r2SCAN+rVV10 gives LaSb in P4/mmm an energy above hull of 285 meV/atom, a cohesive energy of 4.75 eV/atom, a states at Fermi level of 0.34 per eV per atom, an unenhanced Sommerfeld coefficient of 1.58 mJ/(mol K²), a density of 7.22 g/cm³ and a formation energy with spin-orbit coupling of -1.236 eV/atom. Experimentally, LaSb (Fm-3m) has a cohesive energy of 913 kJ/mol (heats of formation) and a formation enthalpy of -261.1 kJ/mol (300 K, direct-reaction isoperibol calorimetry). Experimentally, LaSb (NaCl type, Fm-3m) has a Sommerfeld coefficient of 0.8 mJ/(mol K²).
r2SCAN meta-GGA predicts that orthorhombic LaNi6Cu6 in #71 has an energy above hull of 48 meV/atom, a cohesive energy of 4.31 eV/atom, a states at Fermi level of 0.58 per eV per atom, an unenhanced Sommerfeld coefficient of 17.7 mJ/(mol K²) and a density of 8.83 g/cm³.
r2SCAN meta-GGA predicts that Ba3Rh3In2 in Pnma has an energy above hull of 28 meV/atom, a cohesive energy of 3.83 eV/atom, a states at Fermi level of 0.67 per eV per atom, an unenhanced Sommerfeld coefficient of 12.64 mJ/(mol K²) and a density of 6.88 g/cm³.
r2SCAN meta-GGA predicts that BaPd4In2 in I4/mcm has an energy above hull of 13 meV/atom, a cohesive energy of 3.96 eV/atom, a states at Fermi level of 0.50 per eV per atom, an unenhanced Sommerfeld coefficient of 8.26 mJ/(mol K²) and a density of 8.98 g/cm³.
r2SCAN meta-GGA gives monoclinic Au8In3Sn in #8 an energy above hull of 42 meV/atom, a cohesive energy of 3.28 eV/atom, a states at Fermi level of 0.34 per eV per atom, an unenhanced Sommerfeld coefficient of 9.6 mJ/(mol K²), a density of 13.07 g/cm³ and a formation energy with spin-orbit coupling of -0.126 eV/atom.
r2SCAN meta-GGA gives Ti5TaAl4 in P4/mmm an energy above hull of 89 meV/atom, a cohesive energy of 4.87 eV/atom, a states at Fermi level of 0.61 per eV per atom, an unenhanced Sommerfeld coefficient of 14.3 mJ/(mol K²), a density of 5.32 g/cm³ and a formation energy with spin-orbit coupling of -0.297 eV/atom.
r2SCAN meta-GGA gives rhombohedral Y3Rh4Zn in #166 an energy above hull of 38 meV/atom, a cohesive energy of 5.21 eV/atom, a states at Fermi level of 0.32 per eV per atom, an unenhanced Sommerfeld coefficient of 6.00 mJ/(mol K²) and a density of 8.49 g/cm³.
r2SCAN meta-GGA predicts that tetragonal MoNi12Al3 in #123 has an energy above hull of 0.0 meV/atom, a cohesive energy of 4.85 eV/atom, a states at Fermi level of 0.43 per eV per atom, an unenhanced Sommerfeld coefficient of 16.2 mJ/(mol K²) and a density of 8.24 g/cm³.
r2SCAN meta-GGA gives Sc6GaTe3S2 in C2/m an energy above hull of 44 meV/atom, a cohesive energy of 4.78 eV/atom, a states at Fermi level of 0.48 per eV per atom, an unenhanced Sommerfeld coefficient of 13.4 mJ/(mol K²), a density of 4.93 g/cm³ and a formation energy with spin-orbit coupling of -1.468 eV/atom.
r2SCAN meta-GGA predicts that orthorhombic SrIn3Sn in #63 has an energy above hull of 46 meV/atom, a cohesive energy of 2.80 eV/atom, a states at Fermi level of 0.29 per eV per atom, an unenhanced Sommerfeld coefficient of 3.40 mJ/(mol K²), a density of 6.04 g/cm³ and a formation energy with spin-orbit coupling of -0.355 eV/atom.
r2SCAN meta-GGA predicts that tetragonal YSc2ZnC in #123 has an energy above hull of 46 meV/atom, a cohesive energy of 4.71 eV/atom, a states at Fermi level of 0.59 per eV per atom, an unenhanced Sommerfeld coefficient of 7.00 mJ/(mol K²) and a density of 4.29 g/cm³.
r2SCAN meta-GGA predicts that Ca3PdAg8 in R3m has an energy above hull of 70 meV/atom, a cohesive energy of 3.00 eV/atom, a states at Fermi level of 0.42 per eV per atom, an unenhanced Sommerfeld coefficient of 11.9 mJ/(mol K²) and a density of 7.31 g/cm³.
r2SCAN meta-GGA gives orthorhombic Sr2Co2GaC in #71 an energy above hull of 93 meV/atom, a cohesive energy of 4.04 eV/atom, a states at Fermi level of 0.39 per eV per atom, an unenhanced Sommerfeld coefficient of 5.46 mJ/(mol K²) and a density of 5.20 g/cm³.
r2SCAN meta-GGA gives tetragonal YAuIn2 in #139 an energy above hull of 34 meV/atom, a cohesive energy of 3.73 eV/atom, a states at Fermi level of 0.33 per eV per atom, an unenhanced Sommerfeld coefficient of 3.12 mJ/(mol K²), a density of 9.31 g/cm³ and a formation energy with spin-orbit coupling of -0.650 eV/atom.
r2SCAN meta-GGA predicts that orthorhombic ZnGaAl4 in #63 has an energy above hull of 90 meV/atom, a cohesive energy of 3.02 eV/atom, a states at Fermi level of 0.35 per eV per atom, an unenhanced Sommerfeld coefficient of 4.98 mJ/(mol K²) and a density of 3.98 g/cm³.
r2SCAN meta-GGA gives trigonal Mg6IrPd2 in #164 an energy above hull of 84 meV/atom, a cohesive energy of 3.25 eV/atom, a states at Fermi level of 0.33 per eV per atom, an unenhanced Sommerfeld coefficient of 7.11 mJ/(mol K²), a density of 5.93 g/cm³ and a formation energy with spin-orbit coupling of -0.397 eV/atom.